The first ionization energy is 7.12 eV for technetium, 7.36 eV for ruthenium, 7.46 eV for rhodium, 8.34 eV for palladium, 7.58 eV for silver and 8.99 eV for cadmium.